First-principles data

crystal & space group & case & theory & remark & result & lab value \\
\hline
Ba2NCl & R-3m & - & LDA & - & stiffness matrix element C33 91.68 GPa; stiffness matrix element C44 27.19 GPa; VRH Poisson's ratio 0.317; polycrystalline longitudinal sound velocity 3.929 km s⁻¹; polycrystalline transverse sound velocity 2.033 km s⁻¹; elastic Debye temperature θ$_D$ 229.2 K & - \\
CrN$_2$Nb & No. 25 & under uniaxial strain of +2.4% in the [001] direction & PBEsol & - & longest N–neighbour distance in the first coordination sphere 2.178 Å; strain averaged over the two transverse directions -0.452 % & - \\
fct FePt & - & - & r²SCAN & - & ΔH$_f$ -0.34 eV/atom & formation enthalpy = -45.9 kJ/mol \\
layered LiCoO2 & R-3m & -1% biaxial strain in the (10-10) plane & WC & doubtful & hole effective mass (harmonic mean over directions) 3.772 m₀ & - \\
BBeLiO$_3$ & No. 1 & - & r²SCAN & - & mass per unit volume 2.63 g/cm³; formation energy ΔE$_{cp}$ relative to the most competing phases 57 meV atom⁻¹; cohesive energy of the solid 5.99 eV/atom & - \\
CuMnP & No. 62 & - & PBE & - & ΔH$_f$ -0.21 eV/atom & - \\
celestine (SrSO4) & Pnma & - & HSE06 & - & cell volume per atom 13.1 A^3/atom & volume = 12.83 Å³/atom (diffraction) \\
AlAs$_2$CsS$_5$ & No. 5 & - & r2SCAN+rVV10 & - & net spin moment 0.00 μ_B/atom & - \\
ordered Hg$_{0.5}$Zn$_{0.5}$Te & No. 156 & - & PBEsol & - & isotropic shear modulus μ (Hill approximation) 17.12 GPa; VRH Young's modulus 45.52 GPa; stiffness matrix element C11 66.52 GPa; stiffness matrix element C12 34.72 GPa; stiffness matrix element C13 28.30 GPa; stiffness matrix element C33 85.50 GPa & - \\
BrLiO$_3$ & No. 160 & - & PBE+D3 & - & calculated energy band gap 3.21 eV & - \\
HfAu2Sn & Fm-3m & - & PBEsol & - & lowest zone-center optical phonon frequency (negative if imaginary) 83.37 1/cm & - \\
FI$_2$O$_5$Rb & No. 7 & - & r²SCAN & - & ion-clamped dielectric constant 3.12 & - \\
FeLi$_3$N$_2$ & No. 72 & double counting: following, kelvin: 600 & PBEsol+DMFT at 600 K & - & DMFT magnetic-ion character of the band-edge states (lesser of the two edge values, 0 if there is no gap or a broad band defines it) 42 % & - \\
orthorhombic S$_2$Si & - & under biaxial strain of -2.4% in the (100) plane & LDA & - & strain energy 7.016 meV atom⁻¹; average in-plane stress (tensile positive) -2.142 GPa & - \\
KTaN2 & I-42d & - & r2SCAN+rVV10 & - & calculated energy band gap 3.06 eV & KTaN2 (Pbca): band gap = 2.5 eV (powder, diffuse reflectance) \\
barium monoferrite (BaFe$_2$S$_4$) & No. 87 & - & r²SCAN & - & ΔH$_f$ -1.16 eV/atom & - \\
VGeSi & P4/nmm & - & PBEsol & - & stiffness matrix element C33 329.6 GPa; stiffness matrix element C44 178.4 GPa; direction-averaged Drude plasma frequency 4.513 eV; ħω_p,ab 4.839 eV; ħω_p,c 3.775 eV; product of resistivity and electron mean free path, averaged over directions 12.57 10⁻¹⁶ Ω m² & - \\
F$_6$FeKPd & No. 47 & transition: Néel & r2SCAN+U linear response & - & linear-response MFA antiferromagnetic transition temperature T_N 1006 K; linear-response Curie–Weiss temperature Θ$_{CW}$ -486 K; width of the magnon spectrum calculated by linear response 435 meV; spin-wave velocity (linear response) 34.5 km s⁻¹ & - \\
K2NiF4-type Ba$_2$S$_4$Zr & - & - & derived from perturbation theory for the dielectric response (r2SCAN) & - & highest principal index of refraction 2.58; maximum principal value of the zirconium Born effective charge tensor 7.75 e & - \\
Li4Pd2PbSi & P-4m2 & - & r²SCAN & - & net spin moment 0.00 μ_B/atom & - \\
MgPbSe$_2$ & No. 166 & - & PBEsol & - & ΔH$_f$ -0.86 eV/atom & - \\
AgAl & R-3m & (11-20) surface, 7.3 Å film & EAM (force field) & - & surface energy γ 1.13 J m-2 & - \\
ordered CdS$_{0.5}$Te$_{0.5}$ & No. 166 & - & PET-MAD-S 1.6 (machine-learned potential) & - & cell volume per atom 24.0 A^3/atom & - \\
BaCo$_2$O$_4$ & No. 46 & transition: Néel & r2SCAN+U fit to orders, Monte Carlo & - & Néel temperature from energy mapping 560 K & - \\
RbF·H2O & Imm2 & - & r2SCAN+rVV10 & - & ΔH$_f$ -1.78 eV/atom & - \\
antifluorite Li2S & Fm-3m & -3% uniaxial strain along [111] & PET-OMAD-S (machine-learned potential) & - & cell volume per atom 14.8 A^3/atom & unstrained Li2S (Fm-3m): volume = 15.62 Å³/atom (diffraction) \\
PdS$_5$Ta$_2$ & No. 12 & - & PBE & - & ΔH$_f$ -0.90 eV/atom & - \\
3C-CSi & No. 216 & - & PBEsol & - & VRH Poisson's ratio 0.169; estimated Vickers hardness (empirical correlation) 28.37 GPa; polycrystalline longitudinal sound velocity 12.10 km s⁻¹; polycrystalline transverse sound velocity 7.637 km s⁻¹; elastic Debye temperature θ$_D$ 1149 K & Poisson's ratio = 0.19 (β), microindentation hardness = 25.5 GPa (β), longitudinal speed of sound = 11.2 km/s (cubic), Debye temperature = 1200 K (3C); CSi (phase not stated): transverse speed of sound = 7.27 km/s \\
MgMnTe$_2$ & No. 164 & - & r2SCAN+rVV10 & - & mass per unit volume 5.49 g/cm³; formation energy ΔE$_{cp}$ relative to the most competing phases 37 meV atom⁻¹; cohesive energy of the solid 3.33 eV/atom & - \\
PSiSn & No. 164 & - & optB86b-vdW & - & cell volume per atom 22.5 A^3/atom & - \\
WMoC & P3m1 & - & r²SCAN & - & lowest zone-center optical phonon frequency (negative if imaginary) 160.9 1/cm; ρ$_{ab}$ (phonon-limited, 300 K) 17.13 μΩ-cm; e-ph resistivity at 300 K (I ∥ c) 10.01 μΩ-cm; electron-phonon coupling constant λ 0.560; electronic MFP λ$_e$ (T = 300 K) 5.827 nm & - \\
DyB3O6 & C2 & - & r²SCAN & - & mass per unit volume 4.11 g/cm³; formation energy ΔE$_{cp}$ relative to the most competing phases 67 meV atom⁻¹ & - \\